First-principles data

compound	symmetry	system	observed	method	remark	result
tetragonal Cu2S(102) covered by cubic CaF2(111)	-	-	-	r2SCAN+rVV10 with HSE06 band edges	-	ΔEv (CaF2 relative to Cu2S) -4.78 eV; ΔEc (CaF2 relative to Cu2S) 3.40 eV
Ca5Li2	C2/c	-	-	MACE-MPA-0 (machine-learned potential)	doubtful	volume per atom 36.8 Å^3/atom
monoclinic Mg3MoN4	C2/m, no. 12	electrons	-	r2SCAN+SOC	-	Seebeck coefficient S at T = 900 K and doping concentration 1e+18 cm⁻³ -739 μV K⁻¹; Seebeck coefficient S at T = 900 K and doping concentration 1e+19 cm⁻³ -541 μV K⁻¹; Seebeck coefficient S at T = 900 K and doping concentration 1e+20 cm⁻³ -344 μV K⁻¹; Seebeck coefficient S at T = 900 K and doping concentration 1e+21 cm⁻³ -158 μV K⁻¹
rhombohedral K2YInCl6	R3, no. 146	-	-	hybrid DFT (HSE06)	-	calculated band gap Eg 4.49 eV
tetragonal Pt2TiAl	I4/mmm, no. 139	-	-	DFT (r2SCAN)	-	formation energy from the elements -1.02 eV atom⁻¹
monoclinic Mg4CdZnS6	P2/m, no. 10	under 8 GPa	-	DFT (r2SCAN)	-	average electron effective mass 0.33 m0
rhombohedral lanthanum aluminate	-	Cr_Al defect	-	r2SCAN with HSE06 band edges	-	ZPL (e⁻ capture at q = +1) 3.49 eV; relaxation energy for electron capture in charge state +1 0.84 eV; average phonon energy for electron capture in charge state +1 84 meV; Huang–Rhys factor S (lower bound, electron capture, q = +1) 10.0; classical CC-diagram barrier to nonradiative electron trapping by a defect of charge +1 2.10 eV; emission maximum assuming radiative electron capture by a center of charge +1 2.65 eV
hexagonal SrPd4Zn6	P-6m2, no. 187	-	-	DFT (r2SCAN)	-	imaginary part of the interband dielectric function at 0.5 eV 82; imaginary part of the interband dielectric function at 0.75 eV 63; imaginary part of the interband dielectric function at 1 eV 52; imaginary part of the interband dielectric function at 1.25 eV 27; imaginary part of the interband dielectric function at 1.5 eV 16; imaginary part of the interband dielectric function at 2 eV 6.1
hexagonal TaPdGe	P-62m, no. 189	-	-	PBEsol+DMFT	-	calculated band gap Eg 0.00 eV
1T-tin diselenide	P-3m1, no. 164	Rh_Sn defect, site fraction 1/9	-	MACE-MPA-0 (machine-learned potential)	doubtful: it includes the strain energy of another functional's geometry	energy of substitution 0.11 eV
anatase titanium dioxide	-	+1% uniaxial deformation along [110]	TiO2 (I41/amd): thermal conductivity 13.9 W/(m K) (film, 345 nm, in the basal plane, 295 K, beam-offset time-domain thermoreflectance), thermal conductivity 4.3 W/(m K) (film, 345 nm, along c, 295 K, time-domain thermoreflectance); TiO2 (anatase, I41/amd): thermal conductivity 5.7 W/(m K) (300 nm polycrystalline sputtered film, through-thickness, electrical conductivity below 3 S/m, pulsed light heating thermoreflectance)	PET-MAD-S 1.6 (machine-learned potential)	-	mean κ_lat (T = 300 K) 7.961 W m⁻¹ K⁻¹; κ_lat ⊥ c at 300 K 9.631 W m⁻¹ K⁻¹; κL,c(300 K) 4.621 W m⁻¹ K⁻¹; isotopically pure lattice thermal conductivity κ_pure at 300 K, averaged over x, y and z 7.982 W m⁻¹ K⁻¹
CuAgZnSiTe4	I-4	-	-	hybrid DFT (HSE06)	-	volume per atom 28.5 Å^3/atom
monoclinic Mn3ClF5	Cm, no. 8	-	-	r2SCANh	-	volume per atom 14.3 Å^3/atom
orthorhombic NbW3Mo	Fmm2, no. 42	under 4 GPa	-	DFT (r2SCAN)	-	d_max from Mo to its first coordination shell 2.747 Å; (V − V0)/V0 -1.378 %
hexagonal SrTiGe3	P63/mmc, no. 194	-	-	DFT (r2SCAN)	-	magnetisation μ0M 0.009 T; spin polarization at EF -15 %
AgZn2PuO6	P1	-	-	r2SCAN+U	-	mean Bader effective charge QB of Ag 1.00 e; mean Bader effective charge QB of Zn 1.35 e; mean Bader effective charge QB of Pu 2.69 e; mean Bader effective charge QB of O -1.07 e
tetragonal Hf4Fe3Ru	P4/mmm, no. 123	-	-	DFT (r2SCAN)	-	mean Hf Bader volume 13.6 Å^3; mean Fe Bader volume 17.1 Å^3; mean Ru Bader volume 20.6 Å^3
P63/mmc BN(0001) on Pmc21 InGaN2(010) [wurtzite (10-10)]	-	-	-	r2SCAN+rVV10	-	interface separation energy 0.546 J m⁻²; minimum distance across the interface d_min 1.69 Å; potential step due to the interface dipole 0.00107 eV
LiSrAs	P4/nmm	-	-	hybrid DFT (HSE06)	-	calculated Eg (direct) 1.497 eV
orthorhombic LaIrZn	Pnma, no. 62	-	-	DFT (r2SCAN)	-	unscreened free-carrier plasma energy ħω_p 3.59 eV; lowest unscreened intraband plasma energy over electric-field directions 3.08 eV; energy of the lowest plasmon mode 12.90 eV; absorptance averaged over the solar spectrum in the opaque limit 42 %; T_vis of a 10 nm film 18 %; hyperbolic bandwidth 0.00 eV
orthorhombic Ho3Os	Pnma, no. 62	-	-	DFT (r2SCAN)	-	holmium 5d density of states at the Fermi energy per eV per holmium atom 0.61; osmium 5d density of states at the Fermi energy per eV per osmium atom 0.25
tetragonal MnOF	P41212, no. 92	-	-	r2SCAN+U	-	magnetisation μ0M 1.44 T
tetragonal Hf2TiPt4Sb4	I-42m, no. 121	calculated at 300 K	-	DFT (r2SCAN)	-	lattice heat conductivity 10 W m⁻¹ K⁻¹; lattice contribution to thermal conductivity in the isotopically pure limit 10 W m⁻¹ K⁻¹; lattice thermal conductivity of a polycrystal with 100 nm grains 4.8 W m⁻¹ K⁻¹; lattice thermal diffusivity (D_lat) 5.8 mm²/s; volumetric specific heat at constant volume 1.77 MJ/(m³ K); heat-capacity-weighted anharmonic phonon linewidth as a percentage of frequency 0.45
cubic ZnS(110) covered by hexagonal Ru(10-11)	-	-	-	r2SCAN+rVV10	-	minimum distance across the interface d_min 2.25 Å; potential step due to the interface dipole 0.744 eV
cubic copper(I) hexafluoroantimonate (CuSbF6)	Fm-3m, no. 225	electrons	-	HSE06+SOC	-	maximum power factor per unit relaxation time (PF/τ) at 300 K 3.2 ×10¹⁰ W/(m K² s); maximum power factor per unit relaxation time (PF/τ) at 600 K 8.8 ×10¹⁰ W/(m K² s); maximum power factor per unit relaxation time (PF/τ) at 900 K 16 ×10¹⁰ W/(m K² s)
Cs3NbO4	Imm2	-	-	PET-MAD-S 1.6+D3(BJ) (machine-learned potential)	-	lowest ω_opt(Γ) (< 0 if imaginary) -40.87 1/cm
TiRuIrIn	F-43m	electrons	-	HSE06+SOC	-	maximum power factor per unit relaxation time (PF/τ) at 300 K 46 ×10¹⁰ W/(m K² s); maximum power factor per unit relaxation time (PF/τ) at 600 K 83 ×10¹⁰ W/(m K² s); maximum power factor per unit relaxation time (PF/τ) at 900 K 110 ×10¹⁰ W/(m K² s)
tetragonal SrAgO2	P4/mmm, no. 123	+0.8% uniaxial deformation along [001]	-	DFT (LDA)	-	lowest ω_opt(Γ) (< 0 if imaginary) 86.60 1/cm
monoclinic C10H17N3O5S	P21, no. 4	-	-	r2SCAN+rVV10	-	N 2p orbital occupancy per atom 3.5; occupied N 2p band centre relative to the VBM -5.98 eV; S 3p orbital occupancy per atom 4.4; occupied S 3p band centre relative to the VBM -1.72 eV
amorphous Ba0.7La0.3O1.15/GaN insulator-semiconductor interface	-	-	-	r2SCAN with hybrid band edges	a learned potential made the glass; this method failed a lab check: barrier for electrons	conduction band discontinuity (Ba0.7La0.3O1.15 relative to GaN) 1.228 eV
monoclinic Sr2CoGa2O6	C2/m, no. 12	-	-	PBEsol+SOC	-	total magnetic moment per atom 0.27 Bohr magnetons per atom
tetragonal La5As4S	I4/m, no. 87	-	-	DFT (PBEsol)	-	resistivity of a square wire of width 8 nm at 300 K 53.2 uOhm cm